As1 Ni1 Y1 (space group No. 194) / PET-OMat-S (machine-learned potential) / lowest zone-centre optic mode frequency (negative when imaginary): 77.50 cm-1
Fe3 Ni2 Pd2 (space group No. 65) / r²SCAN / distance between nearest nickel atoms: 2.31 Å / Fe–Ni nearest-neighbor distance: 2.46 Å / Ni–Pd nearest-neighbor distance: 2.49 Å / distance between nearest iron atoms: 2.65 Å
non-crystalline Si3N4, Si-site Cr / HSE06 (remark: this method failed its lab check in oxides; a learned potential made the glass) / standard deviation of the (0/-1) charge transition level above the VBM across sites: 0.54 eV / standard deviation of the (-1/-2) charge transition level above the VBM across sites: 0.22 eV
Bi2 Pb2 Se5 (space group No. 164) / r2SCAN+rVV10 / calculated energy band gap of an isolated layer: 1.01 eV / calculated monolayer direct band gap: 1.10 eV / calculated SOC-included band gap Eg of the monolayer: 0.46 eV
Ga1 K1 O12 P4 (space group No. 12) / r²SCAN / cv at 298 K: 0.667 J g⁻¹ K⁻¹
In1 Y2 Zn2 (space group No. 127), neutral In-on-Y antisite defect, 30 atoms/cell / r2SCAN+SOC / density of states within about 0.4 eV of the Fermi energy: 0.619 states/eV per atom
Ga1 Nb1 O6 Sr2 (space group No. 225) / HSE06 / directionally averaged hole effective mass (harmonic mean): 1.172 m_e
rock-salt SnTe (space group Fm-3m) / SG4 / ΔHf: -0.3 eV per atom; vs observed: formation enthalpy = -0.318 eV/atom (298 K)
trirutile copper(II) tantalate / SevenNet-l3i5 (machine-learned potential) / average volume per atom: 12 Å³/atom
Al8 Lu1 Mn4 (001) (space group No. 139) / r²SCAN / surface energy γ: 1.8 J m-2
Y2CoPt4Ga3 (space group P-4m2) / r²SCAN / largest magnetic moment from the spin density integrated over an atomic sphere: 1.99 μ_B
Ge8 Pd21 (101) (space group No. 88), terminated by Pd over Pd3Ge / r²SCAN / surface energy γ: 1.4 J m-2
Dy3 Rb3 S8 Te1 (space group No. 166) / r2SCAN+rVV10 / average volume per atom: 28 Å³/atom
Ga2 Pt4 Zn5 (space group No. 10) / r²SCAN / zz component of the Ga electric-field-gradient tensor in its principal axis system: 16.6 ×10²¹ V/m² / EFG asymmetry parameter η at the Ga site: 0.64 / modulus of the gallium nuclear quadrupole coupling e²Qq/h: 68.5 MHz / maximum gallium nuclear quadrupole resonance (NQR) frequency: 36.5 MHz
Ba6AuIn (space group R-3) / r²SCAN / elastic tensor component C11: 18.8 GPa / elastic tensor component C12: 7.5 GPa / elastic tensor component C13: 8.0 GPa / elastic tensor component C33: 18.3 GPa / elastic tensor component C44: 6.0 GPa / elastic tensor component C14: -0.5 GPa
Au1 Cs1 Se1 (space group No. 63) / r2SCAN+rVV10 / percent change in lattice parameter a per 1% change in volume: 0.39 / axial strain εb (%) at a volume strain of 1%: 0.15 / Δc/c (%) per 1% ΔV/V: 0.46
Co3MnO8 (space group P63mc) / r2SCAN+U / ω_max: 738 cm-1 / phonon band center: 453 cm-1 / Debye temperature from the mean lattice vibrational frequency: 869 K / widest phononic band gap: 0 cm-1 / E_ZPE: 84.3 meV/atom / cv at 298 K: 0.560 J g⁻¹ K⁻¹
Rb2CuBr4 (space group P4/mmm) / r2SCAN+rVV10 / net spin moment: 0.0 μB per atom
Ti2W7 (space group P-3m1) / MACE-MPA-0 (machine-learned potential) / average volume per atom: 16 Å³/atom
Y3Pt2In3 (space group P-62m) / r²SCAN / elastic shear modulus: 38.2 GPa / modulus of elasticity: 100 GPa / Poisson ratio: 0.31 / density ρ: 8.92 g/cm3 / bulk modulus: 87.7 GPa / universal anisotropy index A^U: 0.45
CoIrAl2 (space group P4/mmm), 2 + 2 superlattice / HSE06 / density of states within about 0.4 eV of the Fermi energy: 0.191 states/eV per atom / spin polarization around the Fermi energy: 24.09 % / highest spin magnetic moment among all atomic sites: 0.856 μ_B
Cu1 Fe1 Ni1 Pt1 (space group No. 119) / r²SCAN / net spin moment: 1.1 μB per atom
Sc2MnAgC (space group P4/mmm) / r2SCAN+rVV10 (remark: doubtful: it includes the strain energy of another functional's geometry) / ΔHf: -0.5 eV per atom
S1 Ti2 (space group No. 62) / r²SCAN / average volume per atom: 15 Å³/atom; vs observed: S1 Ti2 (Pnnm): volume = 14.72 Å³/atom (diffraction)
Bi1 F1 Mo1 O4 (space group No. 12) / HSE06 / electronic dielectric constant: 3.55 / index of refraction: 1.89 / optical anisotropy Δn: 0.079 / below-gap reflectance: 0.094 / electronic dipole polarizability: 13.6 Å³ per formula unit
Fe4 O5 (space group No. 5) / r2SCAN+U / maximum altermagnetic spin splitting: 0.17 eV / average altermagnetic spin splitting: 0.053 eV / stabilization energy of the best altermagnetic state over the best non-altermagnetic state: 47.4 meV per magnetic atom
ordered Rb0.5K0.5Sr0.75Ca0.25P (space group No. 42) / r²SCAN / density ρ: 2.620 g/cm3 / average nearest-neighbor distance ⟨dNN⟩: 3.068 Å / lattice parameter along the a axis: 10.59 Å / b lattice parameter: 10.59 Å / c: 15.29 Å / average distance from the P site to its first coordination shell: 3.170 Å
NiVAsO6 (space group P-31c) / r2SCAN+U / As–O nearest-neighbor distance: 1.83 Å / V–O nearest-neighbor distance: 1.87 Å / Ni–O nearest-neighbor distance: 2.11 Å
CaNi2Al (space group P4/mmm) / LDA / average volume per atom: 14 Å³/atom
BiPtSbO6 (space group P-31c) / r2SCAN+SOC / valence-band spin splitting: 0.00 meV / linear spin-splitting coefficient for holes: 0.00 eV Å / spin-splitting energy ΔE (CB): 0.00 meV / conduction band spin splitting parameter αc: 0.00 eV Å
Mg2TeSe (space group Cm), electrons / r2SCAN+SOC / Seebeck coefficient α for a doping density of 1e+18/cm³ at 600 K: -394 uV/K / Seebeck coefficient α for a doping density of 1e+19/cm³ at 600 K: -208 uV/K / Seebeck coefficient α for a doping density of 1e+20/cm³ at 600 K: -103 uV/K
Cu1 O3 Rb3 (space group No. 2) / r²SCAN / electron effective mass along a direction 4° from [01−1]: 6.3 m_e / electron effective mass along a direction 18° from [1−1−1]: 40 m_e